Simulation summary

Compound	Symmetry	Case	Theory	Result	expt.
hexagonal MoSe$_{2}$ (0001)/orthorhombic RuP$_{2}$ (010)	-	-	r²SCAN+rVV10 with HSE06 band edges	valence band offset (MoSe$_{2}$ relative to RuP$_{2}$) 0.54 eV; conduction band offset (MoSe$_{2}$ relative to RuP$_{2}$) 0.89 eV	-
GeHg$_{2}$Te$_{4}$	I$\bar{4}$, #82	temperature: 300	Boltzmann equation in r²SCAN+rVV10	lattice thermal conductivity (κ$_{xx}$ + κ$_{yy}$ + κ$_{zz}$)/3 at 300 K (r2SCAN, BTE) 1.10 W/(m K); lattice thermal conductivity along the least conductive direction at 300 K (BTE, r2SCAN) 0.79 W/(m K); r2SCAN Boltzmann-transport lattice thermal conductivity anisotropy (highest/lowest direction) at 300 K 1.58; mean phonon Γ/ω at 300 K (r2SCAN BTE) 2.73 %; off-diagonal share of the lattice thermal conductivity at 300 K from r2SCAN Boltzmann transport 5.07 %	thermal conductivity 1 W/(m K) (polycrystal, 323 K, less the electrons' part)
Pt6Ni5Si	C2/m	Ag substituting for Ni (site 3 of 3), 1 in 15	PET-OMat-S (machine-learned potential)	substitutional energy 1.02 eV	-
Ba$_{2}$O$_{5}$Os	Pnma, #62	-	r2SCAN meta-GGA	distance to the convex hull 0.0 meV per atom; E$_{coh}$ per atom 5.56 eV atom⁻¹; density ρ 7.52 g/cm^3; spin-orbit-corrected formation energy per atom -2.263 eV atom⁻¹	-